Simulation summary

Formula & Symmetry & System & Theory & Remark & Result & experimental value \\
\hline
lanthanum dicarbide & C2/c & - & DFT-r2SCAN & - & calculated energy gap 0.00 eV & LaC2 (phase not stated): band gap 0 eV (a metal, no gap) \\
LiLaZn2Ge2 & P-3m1 & - & DFT-r2SCAN & - & imaginary part of the dielectric constant due to interband transitions at 3 eV 18; imaginary part of the dielectric constant due to interband transitions at 5 eV 9.8 & - \\
Sc3MoO6 (10-11) & R-3 & outermost layer a half layer of Mo, subsurface O, from the bulk band edges & DFT-HSE06 & - & surface electron affinity 1.58 eV & - \\
MoVSe4 & Pmma & neutral Se on the vanadium site, 24-atom supercell, referenced to the pure elements & DFT-HSE06 & doubtful: it includes the strain energy of another functional's geometry & defect formation energy 4.67 eV & - \\
Sc2TiInO6 & R3 & lattice parameters set to Sc2TiBiO6 values & DFT-r2SCAN & - & average nearest-neighbor distance 2.067 Å; average In-site bond length (3 nearest neighbors) 2.207 Å & - \\
NiCoO2 & R-3m & - & DFT-r2SCAN & - & max. atomic moment 2.50 μB; saturation magnetization 0.32 T; FM stabilisation energy against the most favourable competing order -135 meV per magnetic atom & - \\
α-magnesium arsenide & - & Cu replacing Mg & r²SCAN with HSE06 band edges & further charges may be stable & acceptor ionization energy (0/-) 0.80 eV; (0/-) thermodynamic transition level below the conduction band edge 1.25 eV & - \\
C10H4Cl2N2S & P-1 & at 3 GPa & B1WC & - & calculated energy gap 2.17 eV & - \\
cubic SrZrO3 & Pm-3m & - & DFT-r2SCAN & - & elastic shear modulus 97.6 GPa; Young's modulus E 245 GPa; negative ratio of transverse to axial strain 0.25; crystallographic density Dx 5.28 g/cc; hydrostatic bulk modulus 167 GPa; elastic anisotropy index Aᵁ 0.31 & density 5.48 g/cm³ (cubic, theoretical (X-ray) density); SrZrO3 (Pnma): Poisson's ratio 0.25, bulk modulus 157 GPa (powder, quoted from McKnight et al. and Knight and Bull); SrZrO3 (perovskite, Pnma): Young's modulus 170 GPa \\
K3H2GeNO3 & P-1 & Bi replacing Ge, 1-in-4 replacement & DFT-PBEsol & - & net spin magnetic moment per cell 1 μB; largest on-site spin moment 0.215 μB & - \\
non-crystalline Ta0.43Zr0.35La0.22O2.105 & - & - & r²SCAN+rVV10 & a learned potential made the glass; this method failed its lab check; its conductivities tend to be low & κAF at 300 K 0.803 W/mK; thermal diffusivity D at T = 300 K 0.341 mm²/s & - \\
SmRhSn & P-62m & - & DFT-r2SCAN & - & Sm 5d projected DOS at the Fermi level (states/eV per Sm atom) 0.80; Rh 4d projected DOS at the Fermi level (states/eV per Rh atom) 0.63; Sn 5s projected DOS at the Fermi level (states/eV per Sn atom) 0.021; Sn 5p projected DOS at the Fermi level (states/eV per Sn atom) 0.81 & - \\